First-principles data

Calculations on indium telluride (In₄Te₃) in Pnnm with DFT-HSE06 yield an enthalpy of formation of -0.37 eV per atom. In experiments on it, the formation enthalpy is -235.5 kJ/mol (powder, 298.15 K, bomb calorimetry of the reaction with Te to InTe).

With BEEF-vdW, we obtain for antifluorite Na₂S an enthalpy of formation of -1.14 eV per atom. When it is measured, the formation enthalpy is -364.8 kJ/mol, or -1.26 eV/atom (298 K).

Calculations on MoSe₃SBr in P1̄ with r2SCAN+rVV10 yield an enthalpy of formation of -0.47 eV per atom.

With DFT-PBEsol, we obtain for intermetallic TiRh₄Zn₂Al in P4/mmm an enthalpy of formation of -0.80 eV per atom.

Calculations on AlClBr₂ in P1 with SOGGA11 (remark: doubtful: it includes the strain energy of another functional's geometry) yield an enthalpy of formation of -1.09 eV per atom.

Calculations on potassium scandium plutonium oxide (K₂ScPuO₄) in P2/m with DFT-r2SCAN yield an enthalpy of formation of -2.83 eV per atom.

Calculations on SrTaN2 in R-3m with DFT-PBEsol yield an enthalpy of formation of -1.19 eV per atom.

Calculations on a 2D slab of TiHf₃S₄Se₄ in Cm (layer count 1) with r2SCAN+rVV10 yield an enthalpy of formation of -1.56 eV per atom.